crystal  symmetry  case  method  remark  e-ph resistivity at 300 K (I ∥ ab) [μΩ·cm]  e-ph resistivity at 300 K (I ∥ c) [μΩ·cm]  electron-phonon mass enhancement parameter λ  electron mean free path at 300 K [nm]  experimental value
rock salt hafnium mononitride  Fm-3m  (111)-plane biaxial strain: -1%  r2SCAN  -  14.86  14.48  0.916  4.618  unstrained HfN (Fm-3m): resistivity 33 μΩ cm (295 K, handbook value); unstrained HfN (rock-salt, Fm-3m): resistivity 33 μΩ cm (bulk, approximate)
Al3Hf2Mo  R-3m  -  r2SCAN  -  49.47  22.71  0.432  4.394  -
SnZnZr6  P-6m2  -  r2SCAN  doubtful  98.44  52.84  0.251  6.538  -